| Formula | Symmetry | Case | Method | V/N [A^3/atom] | measured |
|---|---|---|---|---|---|
| hexagonal perovskite barium nickel trioxide | - | uniaxially strained by -3% along [0001] | DFT-PBEsol | 12.7 | unstrained BaNiO3 (P63/mmc): volume 13.20 Å³/atom (diffraction) |
| Mg$_5$RhAg | P4/mmm | - | DFT (r2SCAN) | 19.6 | - |